Computed values

According to Boltzmann equation in r²SCAN, Zr4O5N2 [I4cm, #108] has a share of the lattice thermal conductivity that is tunnelling between modes at 300 K by the Boltzmann equation in r2SCAN of 16.42 %, a ratio of the best direction's lattice thermal conductivity to the worst's at 300 K by the Boltzmann equation in r2SCAN of 1.08, a lattice thermal conductivity in its worst direction at 300 K by the Boltzmann equation in r2SCAN of 6.56 W/(m K), a mean width of the phonons, as a share of their frequency, in r2SCAN at 300 K of 2.7 % and a mean lattice thermal conductivity in r2SCAN at 300 K of 6.73 W/(m K).
According to Boltzmann equation in r²SCAN, ordered GaAs0.25P0.75 [P-43m, #215] has a share of the lattice thermal conductivity that is tunnelling between modes at 300 K by the Boltzmann equation in r2SCAN of 0.39 %, a ratio of the best direction's lattice thermal conductivity to the worst's at 300 K by the Boltzmann equation in r2SCAN of 1.00, a lattice thermal conductivity in its worst direction at 300 K by the Boltzmann equation in r2SCAN of 50.47 W/(m K), a mean width of the phonons, as a share of their frequency, at 300 K by the Boltzmann equation in r2SCAN of 0.50 % and a mean lattice thermal conductivity in r2SCAN at 300 K of 50.5 W/(m K).
According to Boltzmann equation in r²SCAN+rVV10, Sn2Mg2SbP3 [C2, #5] has a share of the lattice thermal conductivity that is tunnelling between modes at 300 K by the Boltzmann equation in r2SCAN of 0.62 %, a ratio of the lattice thermal conductivity in r2SCAN with dispersion forces at 300 K in the best direction to that in the worst of 1.2, a lattice thermal conductivity in r2SCAN with dispersion forces at 300 K in the worst direction of 9.67 W/(m K), a mean width of the phonons, as a share of their frequency, in r2SCAN with dispersion forces at 300 K of 0.9 % and a mean lattice thermal conductivity at 300 K by the Boltzmann equation in r2SCAN of 10.86 W/(m K).
At the Boltzmann equation in r²SCAN+rVV10 level, copper aluminum ditelluride [I-42d, #122] shows a share of the lattice thermal conductivity that is tunnelling between modes at 300 K by the Boltzmann equation in r2SCAN of 1.00 %, a ratio of the best direction's lattice thermal conductivity to the worst's at 300 K by the Boltzmann equation in r2SCAN of 1.03, a lattice thermal conductivity in its worst direction at 300 K by the Boltzmann equation in r2SCAN of 10.71 W/(m K), a mean width of the phonons, as a share of their frequency, at 300 K by the Boltzmann equation in r2SCAN of 0.95 % and a mean lattice thermal conductivity in r2SCAN with dispersion forces at 300 K of 10.9 W/(m K). As measured, it has a thermal conductivity of 5.6 W/(m K) (300 K, less the electrons' part).
At the Boltzmann equation in r²SCAN level, CrYB4 [Pbam, #55] shows a share of the lattice thermal conductivity that is tunnelling between modes at 300 K by the Boltzmann equation in r2SCAN of 0.75 % and a mean width of the phonons, as a share of their frequency, in r2SCAN at 300 K of 0.3 %.
At the Boltzmann equation in r²SCAN+rVV10 level, MgCd4S5 [I-4] shows a share of the lattice thermal conductivity that is tunnelling between modes at 300 K by the Boltzmann equation in r2SCAN of 1.43 %, a ratio of the lattice thermal conductivity in r2SCAN with dispersion forces at 300 K in the best direction to that in the worst of 1.3, a lattice thermal conductivity in r2SCAN with dispersion forces at 300 K in the worst direction of 5.81 W/(m K), a mean width of the phonons, as a share of their frequency, in r2SCAN with dispersion forces at 300 K of 1.2 % and a mean lattice thermal conductivity at 300 K by the Boltzmann equation in r2SCAN of 6.81 W/(m K).
At the Boltzmann equation in r²SCAN level, zincblende beryllium polonide [F-43m, #216] shows a share of the lattice thermal conductivity that is tunnelling between modes at 300 K by the Boltzmann equation in r2SCAN of 0.26 %, a ratio of the best direction's lattice thermal conductivity to the worst's at 300 K by the Boltzmann equation in r2SCAN of 1.00, a lattice thermal conductivity in its worst direction at 300 K by the Boltzmann equation in r2SCAN of 48.73 W/(m K), a mean width of the phonons, as a share of their frequency, at 300 K by the Boltzmann equation in r2SCAN of 0.62 %, a mean lattice thermal conductivity at 300 K by the Boltzmann equation in r2SCAN of 48.73 W/(m K) and a mean lattice thermal conductivity in r2SCAN at 300 K in grains of 20 nm of 5.63 W/(m K).
According to Boltzmann equation in r²SCAN, LaBa2KF8 [I4/mmm, #139] has a share of the lattice thermal conductivity that is tunnelling between modes at 300 K by the Boltzmann equation in r2SCAN of 7.00 %, a ratio of the best direction's lattice thermal conductivity to the worst's at 300 K by the Boltzmann equation in r2SCAN of 1.35, a lattice thermal conductivity in its worst direction at 300 K by the Boltzmann equation in r2SCAN of 3.05 W/(m K), a mean width of the phonons, as a share of their frequency, at 300 K by the Boltzmann equation in r2SCAN of 3.40 % and a mean lattice thermal conductivity in r2SCAN at 300 K of 3.41 W/(m K).
At the Boltzmann equation in r²SCAN+rVV10 level, HgCu2SiTe2Se2 [C2, #5] shows a share of the lattice thermal conductivity that is tunnelling between modes at 300 K by the Boltzmann equation in r2SCAN of 5.69 %, a ratio of the best direction's lattice thermal conductivity to the worst's at 300 K by the Boltzmann equation in r2SCAN of 1.47, a lattice thermal conductivity in its worst direction at 300 K by the Boltzmann equation in r2SCAN of 1.18 W/(m K), a mean width of the phonons, as a share of their frequency, at 300 K by the Boltzmann equation in r2SCAN of 3.22 % and a mean lattice thermal conductivity in r2SCAN with dispersion forces at 300 K of 1.53 W/(m K).